Simulation summary

At the DFT (r2SCAN) level, intermetallic CaCu4Au8 (I4/mmm, tetragonal) shows a calculated bandgap energy of 0.00 eV.
As measured, KBiSe2 (R-3m) has a band gap of 1.09 eV (powder, diffuse reflectance). At the DFT-PBEsol level, KBiSe2 (P4/mbm) shows a calculated bandgap energy of 0.00 eV.
According to HISS, GeBi2SeTe3 (R3m, rhombohedral) (+3.6% biaxial (11-20) strain at constant perpendicular cell length) has a calculated bandgap energy of 0.27 eV.
At the HSEsol level, LiScPtSn (F-43m) (+1% biaxial strain in the (001) plane) shows a calculated bandgap energy of 1.05 eV.
At the hybrid DFT (HSE06) level, CaZnBiH (P3m1) shows a calculated bandgap energy of 1.12 eV.
At the hybrid DFT (HSE06) level, potassium uranium tin sulfide (K2U3SnS8) (R3m, rhombohedral) shows a calculated bandgap energy of 2.19 eV.
According to EV93, Sr2CdO3 (P-3m1) (on the lattice of Ca2CdO3) has a calculated bandgap energy of 3.36 eV.
According to DFT (r2SCAN), intermetallic ScHfFeCo (F-43m, cubic) has a calculated bandgap energy of 0.00 eV.